Calculations on D022 NbAl3 in I4/mmm with DFT-LDA yield a volume of 15.3 Å³ per atom. With r2SCAN meta-GGA, we obtain for RhPd$_{2}$Zn$_{3}$ intermetallic in #123 (ISPIN = 1) a shear modulus of 60 GPa and a Young's modulus of 161 GPa. As measured, Zn (P63/mmc) at ambient pressure has a volume of 15.21 Å³/atom (diffraction). Calculations on hcp zinc metal (8 GPa) with DFT (PBEsol) yield a volume of 13.2 Å³ per atom. With DFT (PBEsol), we obtain for the sodium tin arsenide NaSnAs in #186 (remark: without LO-TO splitting) a highest zone-center phonon of 221 cm⁻¹. With r2SCAN meta-GGA, we obtain for Na2OsTaO6 in P21/c a density of 7.49 g/cm³, an energy above competing phases of 6 meV/atom and a cohesive energy of 5.69 eV/atom. With SevenNet-0 (machine-learned potential), we obtain for a (101) slab of europium cobalt arsenide EuCo$_{2}$As$_{2}$ in #139 (thickness t = 7.4 Å) a surface energy of 0.81 J/m². With HSE06 hybrid DFT, we obtain for the barium holmium oxide Ba$_{3}$Ho$_{2}$O$_{6}$ in #63 (remark: 4f levels left out) a calculated least direct gap of 4.19 eV. In experiments on As2O3 (P21/c), the size of the birefringence is 0.14 (claudetite, greatest minus least index) and the refractive index is 1.92 (claudetite, at 589 nm, anisotropic crystal). Calculations on claudetite II (arsenious oxide) with HSE06+D3, of the electrons alone, at long wavelengths yield a birefringence of 0.171 and a refractive index of 1.871.